Computed values

r2SCAN gives a Co2TaB(011) slab (P21/c, No. 14) (terminated by B over Co) a specific surface energy of 3.02 J/m^2.

r2SCAN gives TiVW6 (P4/mmm) a density ρ of 16.12 g/cc, a mean nearest-neighbour distance of 2.713 Å, a lattice parameter a of 4.436 Å, a cell parameter along the c axis of 6.292 Å and a mean bond length between the W site and its 8 nearest neighbours of 2.719 Å.

r²SCAN+rVV10 with HSE06 band edges predicts that a N dopant on a S site (N_S) in MoCu2S4 (P-42m, No. 111) (in the growth that favours it most) has a defect formation energy at the valence band maximum (q = +1) of 3.04 eV, a defect formation energy at the valence band maximum (q = 0) of 2.83 eV and a defect formation energy at the valence band maximum (q = -1) of 3.73 eV.

r²SCAN+rVV10 predicts that a film of D03 LaMg3(111) on hexagonal BN(0001) has a shortest interatomic distance across the interface of 2.95 Å and an interfacial dipole shift of 0.493 eV.

r2SCAN predicts that NpAg2Na2S4 (C2/m, No. 12) has an E(VB) − E(VB−1) in the spin channel of the valence-band maximum of 0.19 eV.

r²SCAN+D3(BJ)-ATM gives PdBaS2O (Cmcm, No. 63) an E_form of -1.26 eV/atom.

r2SCAN predicts that Pt6Ni2Nb (C2/m, No. 12) has a magnitude of the Ni quadrupole coupling constant of 21.1 MHz and a highest nuclear quadrupole resonance frequency of nickel of 11.0 MHz.

r2SCAN gives CsCl-type NpAs (Pm-3m) an atomic volume of 23.0 Å³/atom. When NpAs (Fm-3m) is measured, the volume is 24.67 Å³/atom (diffraction).

r2SCAN gives C14 Laves phase Fe2Nb (P63/mmc, No. 194) a rigidity modulus of 93.3 GPa, a modulus of elasticity in tension of 237 GPa, a Poisson's ratio (μ) of 0.27, a density ρ of 8.25 g/cc, an inverse volume compressibility of 174 GPa and an elastic anisotropy (universal index) of 0.11.

r2SCAN predicts that Zn2AuZr (Cmcm, No. 63) has a magnitude of the Zn quadrupole coupling constant of 4.30 MHz and a highest nuclear quadrupole resonance frequency of zinc of 1.27 MHz.

PET-MAD-S 1.6 (machine-learned potential) predicts that Cu2Ba2AsSbF2 (P4mm, No. 99) (+1.2% biaxial strain in the (001) plane) has an E_strain of 0.994 meV/atom and an average in-plane normal stress (+ tensile, − compressive) of 0.554 GPa.

r2SCAN predicts that Mo2WTa (Imm2, No. 44) has an unscreened free-carrier plasma energy ħω_p of 6.93 eV, a smallest principal Drude plasma energy ħω_p of 6.59 eV, a lowest bulk plasmon energy of 10.72 eV, a −ε′/ε″ (633 nm) of 0.02, a solar absorptance of an opaque sample of 36 % and a VLT (10 nm film) of 18 %.

r²SCAN+rVV10 predicts that Np2OF8 (Immm, No. 71) has an energy above the convex hull of 127 meV/atom, a cohesive energy E_c of 5.31 eV/atom, a density ρ of 5.59 g/cc and a ΔH_f (incl. SOC) of -3.542 eV/atom.

r²SCAN+rVV10 with HSE06 band edges gives a F dopant on an O site (F_O) in K2Rb2OI2 (I4/mmm, No. 139) (remark: further charges may be stable) an ε(+1/0) − E_v of 2.30 eV and an E_c − ε(+1/0) of 0.14 eV.

PET-OMat-S (machine-learned potential) gives Ni5FeAs (P4/mmm, No. 123) (at 2.5 GPa) an atomic volume of 11.9 Å³/atom.

HSE06 gives CdTl2GeTe4 (I-42m, No. 121) a calculated minimum direct band gap of 1.01 eV, a calculated electronic band gap E_g with SOC included of 0.82 eV, a density ρ of 6.96 g/cc and a decomposition energy ΔE_d (compound minus competing phases) of 0 meV/atom.

r2SCAN gives Cu4Pr3Si4 (Immm, No. 71) a TD-DFT optical penetration depth δ_p at λ = 30.4 nm of 29.1 nm, a TD-DFT optical penetration depth δ_p at λ = 58.4 nm of 18.3 nm, a TD-DFT reflectivity R at λ = 30.4 nm of 0.91 %, a TD-DFT reflectivity R at λ = 58.4 nm of 2.2 % and a ratio of the absorption depth at 30.4 nm to that at 58.4 nm of 1.59.

r2SCAN predicts that Pd3Mg9La (C2/m, No. 12) has a C44 of 40.0 GPa, a C55 of 13.5 GPa, a C66 of 23.3 GPa, a C15 of -1.7 GPa, a C25 of -4.7 GPa and a C35 of 0.7 GPa.

r²SCAN+rVV10 with HSE06 band edges predicts that Ag(001)/La2SiO5(100) (X1 oxyorthosilicate type) has an electron Schottky barrier of 2.84 eV.

r2SCAN gives Au3AgBa2Ge4 (P-4m2, No. 115) a K_0 of 73 GPa.

r2SCAN gives ZnAuLa2 (Pmma, No. 51) a reflectivity (450 nm) of 57 %, a reflectivity (550 nm) of 65 %, a reflectivity (633 nm) of 59 % and a reflectivity (650 nm) of 58 %.

r2SCAN gives Li2Cu2TeO6 (C2/m) a band gap pressure coefficient of 6.2 meV/GPa, a calculated bandgap volume deformation potential α_V of -0.43 eV, a calculated hydrostatic deformation potential of the lowest direct gap (dE/d ln V) of -0.27 eV, a logarithmic derivative of the magnetic moment with respect to volume of -0.01 and an inverse volume compressibility of 69.7 GPa.

r2SCAN predicts that OsRuSrP2 (I-4m2, No. 119) has a magnitude of the Ru quadrupole coupling constant of 75.1 MHz, a highest nuclear quadrupole resonance frequency of ruthenium of 22.5 MHz and a zz component of the P electric-field-gradient tensor in its principal axis system of -0.84 ×10²¹ V/m².

r²SCAN+rVV10 predicts that TbTlSe2 (R-3m, No. 166) (at 600 K) has a 50% thermal conductivity accumulation frequency at 100 nm grain size of 52 cm⁻¹ and a 90% thermal conductivity accumulation frequency at 100 nm grain size of 146 cm⁻¹.